DFT results

Crystal & Space group & Case & Functional & Remark & Result & expt. \\
\hline
MgPdGa & I4mm & neutral Mg vacancy defect, supercell size: 27 atoms, reference: pure elements & PET-MAD-S 1.6 (machine-learned potential) & - & ΔE$_{f}$ 0.97 eV & - \\
inverse Heusler Mn$_{2}$FeAl & F$\bar{4}$3m & - & DFT-HSE06 & doubtful & longitudinal sound velocity v$_{l}$ (polycrystalline) 5.374 km s⁻¹; transverse acoustic velocity v$_{T}$ in polycrystalline form 3.018 km s⁻¹; Debye temperature (elastic) 402.7 K & - \\
Sr$_{6}$Co$_{3}$ScO$_{12}$ & P1 & - & r2SCAN+U & - & V$_{zz}$(Sc) -6.59 ×10²¹ V/m²; asymmetry parameter of the electric field gradient at Sc 0.03; unsigned quadrupole coupling constant (QCC) of Sc 35.1 MHz; highest-frequency Sc NQR line 7.51 MHz & - \\
Ce$_{2}$BiSbTe$_{2}$ & P$\bar{4}$m2 & - & r2SCAN+rVV10 & - & first-neighbor distance r(Bi–Sb) 3.12 angstrom; first-neighbor distance r(Ce–Te) 3.23 angstrom & - \\
Ba$_{3}$Zn$_{9}$Al$_{2}$ & Immm & - & DFT-r2SCAN & - & 5p-projected electron count per Ba site in the occupied bands 6.0; centre of gravity of the occupied Ba 5p states with respect to the Fermi energy -13.81 eV; 3d-projected electron count per Zn site in the occupied bands 10; centre of gravity of the occupied Zn 3d states with respect to the Fermi energy -7.56 eV; 3p-projected electron count per Al site in the occupied bands 3.3; centre of gravity of the occupied Al 3p states with respect to the Fermi energy -3.16 eV & - \\
Co(N$_{2}$H$_{5}$)$_{2}$(SO$_{4}$)$_{2}$ & P$\bar{1}$ & - & r2SCAN+U+rVV10 & - & density of states effective mass for electrons 30 m0; effective density of states in the conduction band at 300 K 4.1e+21 cm^-3; energy separation to the next conduction band of the same spin 0.91 eV; effective mass of holes 5.0 m0; valence-band density-of-states effective mass 4.8 m0; valence-band effective DOS at 300 K 2.6e+20 cm^-3 & - \\
Cu$_{2}$Ga$_{2}$Se$_{3}$S & C2 & at p = 4 GPa & HISS & - & theoretical electronic band gap 2.40 eV & CuGaS0.5Se1.5 (alloy, I-42d) at ambient pressure: band gap 1.87 eV (experimental value quoted from Samanta) \\
Y$_{4}$CoSe$_{2}$S & P2/m & - & DFT-r2SCAN & - & plasma energy ħω_p 1.90 eV; rms band velocity at the Fermi level 3.94 ×10⁵ m/s; λ × ρ$_{0}$ 55.7 ×10⁻¹⁶ Ω m²; lowest plasma frequency ω$_{p}$ 0.39 eV; ω$_{p}$,max 2.81 eV; resistivity–mean free path product along the best axis 25.5 ×10⁻¹⁶ Ω m² & - \\
GeVTe$_{6}$ (201) & C2/m & terminated by a half-occupied layer of Te, with Te, Te, a half-occupied layer of Te and V beneath & r2SCAN+rVV10 & - & outward displacement of the outermost Te atoms relative to the slab centre -0.06 angstrom & - \\
Na$_{3}$LiH$_{4}$S$_{4}$ & P1 & - & DFT-r2SCAN & without LO-TO splitting & top zone-centre optical mode 2663 cm-1 & - \\
CuAlP2S6 & R3 & at 300 K & r2SCAN+rVV10 & - & phonon frequency at which cumulative κ$_{lat}$ reaches 50% of the total 45 cm-1; phonon frequency at which cumulative κ$_{lat}$ reaches 90% of the total 98 cm-1 & - \\
V$_{4}$Pt$_{2}$CN & P$\bar{3}$m1 & - & DFT-r2SCAN & - & shear modulus of elasticity 123 GPa; elastic modulus (E) 318 GPa; Poisson ratio 0.29; calculated density 11.1 g/cm^3; modulus of hydrostatic compression 249 GPa; universal anisotropy index A^U 0.05 & - \\
CrNi$_{5}$ & P$\bar{6}$2m & - & DFT-PBEsol & - & softest optical mode frequency at q = 0 (negative if unstable) 158.2 cm-1 & - \\
La(CN$_{2}$)Cl & P2$_{1}$/m & S substitutional on N, 2e site (0.12, 0.25, 0.88) & r2SCAN with HSE06 band edges & - & zero-phonon line (ZPL) for hole capture at q = -1 2.85 eV; lattice reorganization energy λ (h⁺ capture, initial q = -1) 1.03 eV; average vibrational quantum for hole capture by a center of charge -1 85 meV; lower bound on the electron–phonon coupling strength (Huang–Rhys S) for hole capture at defect charge -1 12.1; emission maximum assuming radiative hole capture by a center of charge -1 1.81 eV & - \\
La$_{2}$Pd$_{4}$Ge$_{3}$Si & P$\bar{4}$m2 & - & DFT-r2SCAN & - & real relative permittivity (n² − k²) at 633 nm -3.6; ε″(633 nm) 11 & - \\
Rb$_{3}$AgSe$_{2}$ & R$\bar{3}$c & - & r2SCAN+rVV10 & - & stiffness matrix element C$_{11}$ 24.3 GPa; stiffness matrix element C$_{12}$ 14.3 GPa; stiffness matrix element C$_{13}$ 13.4 GPa; stiffness matrix element C$_{33}$ 34.1 GPa; stiffness matrix element C$_{44}$ 6.1 GPa; stiffness matrix element C$_{14}$ 0.4 GPa & - \\
Ba5Ag2F12 & C2/m & - & DFT-r2SCAN & has imaginary modes; without LO-TO splitting & top zone-centre optical mode 357 cm-1 & - \\
Pd(110)/HfGeTe$_{4}$(010) junction & - & - & r2SCAN+rVV10 & this method failed a lab check: work of separation & interface separation energy 1.84 J m-2 & - \\
Sc$_{2}$CoAs$_{2}$ & P6$_{3}$/mmc & - & r2SCAN with spin–orbit coupling & - & μ$_{orb}$ of Sc (spins ∥ c) -0.001 μ_B; μ$_{orb}$ of Co (spins ∥ c) 0.034 μ_B; μ$_{orb}$ of Sc (spins ∥ [120]) -0.002 μ_B; μ$_{orb}$ of Co (spins ∥ [120]) 0.064 μ_B & - \\
SrPtAs & P6$_{3}$/mmc & - & DFT-r2SCAN & - & B$_{0}$ 81 GPa & - \\
Ba$_{4}$AsPO & Cmcm & - & HSE06 with spin–orbit coupling & - & Seebeck coefficient along a at zero doping and T = 600 K -312 μV/K; Seebeck coefficient along a at zero doping and T = 900 K -319 μV/K; Seebeck coefficient along b at zero doping and T = 600 K -576 μV/K; Seebeck coefficient along b at zero doping and T = 900 K -437 μV/K; Seebeck coefficient along c at zero doping and T = 600 K -322 μV/K; Seebeck coefficient along c at zero doping and T = 900 K -319 μV/K & - \\
C$_{20}$H$_{20}$Cl$_{2}$MnN$_{4}$O$_{2}$ & P$\bar{1}$ & - & r2SCAN+rVV10 & - & distance to the convex hull 184 meV per atom; E$_{coh}$ 4.96 eV atom⁻¹; calculated density 1.66 g/cm^3 & - \\
Mg$_{14}$ZnNiO$_{16}$ & Pmmm & - & DFT-HSE06 & - & size of the largest magnetic moment inside any nickel atomic sphere 1.69 μ_B & - \\
TiTaN3 & R-3 & - & DFT-r2SCAN & - & shear modulus of elasticity 112 GPa; elastic modulus (E) 295 GPa & - \\
Tl2Sn2Si2O7 & P-3m1 & 119Sn Mössbauer spectrum & DFT-r2SCAN & - & isomer shift (IS) at the Sn site relative to CaSnO$_{3}$ or SnO$_{2}$ 2.50 mm/s; Mössbauer quadrupole splitting of tin 2.00 mm/s; V$_{zz}$(Sn) -24.2 ×10²¹ V/m²; asymmetry parameter of the electric field gradient at Sn 0.00 & - \\
ScNiIrGa & I-4m2 & - & DFT-r2SCAN & - & 3d-projected electron count per Sc site in the occupied bands 2.0; centre of gravity of the occupied Sc 3d states with respect to the Fermi energy -2.88 eV; 3d-projected electron count per Ni site in the occupied bands 8.9; centre of gravity of the occupied Ni 3d states with respect to the Fermi energy -2.07 eV; 5d-projected electron count per Ir site in the occupied bands 8.1; centre of gravity of the occupied Ir 5d states with respect to the Fermi energy -3.03 eV & - \\
half-Heusler HfCoSb & F-43m & - & BEEF-vdW & - & rigidity modulus μ of the isotropic aggregate 80.6 GPa; E (polycrystalline average) 202 GPa; orientation-averaged Poisson's ratio 0.255; C$_{11}$ 266 GPa; C$_{12}$ 73.4 GPa; C$_{13}$ 73.4 GPa & Young's modulus 192 GPa (sound velocities) \\
Y3Ru4Ge13 & Pm-3n & (100) surface, ending in 2 Ge over 2 Ge and YRu4 & DFT-r2SCAN & - & work function Φ 4.56 eV & - \\
Lu$_{2}$MnSe$_{4}$ spinel & - & - & r2SCAN+rVV10 & - & net magnetization 0.00 μB/atom & - \\
AgCd$_{2}$InSe$_{4}$ & I$\bar{4}$2m & - & r2SCAN and r2SCAN+rVV10 & - & optical dielectric constant 7.33; ionic part of the relative permittivity 3.13; refr. index 2.71; birefringence Δn 0.003; reflectivity below the band gap 0.212; electronic polarizability α$_{e}$ 36.3 Å³ per formula unit & - \\
Au$_{2}$Bi on 6H-SiC(000$\bar{1}$) & - & - & DFT-r2SCAN & - & specific interface energy γ$_{i}$ 1.30 J m-2 & - \\
RbSbBrF$_{3}$ & P$\bar{1}$ & - & DFT-r2SCAN & - & maximum phonon frequency 561 cm-1; highest long-wavelength LO phonon frequency ω$_{LO}$ 561 cm-1; centroid of the phonon DOS 184 cm-1; first-moment Debye temperature 352 K; widest phononic band gap 166 cm-1; vibrational zero-point energy 34.1 meV per atom & - \\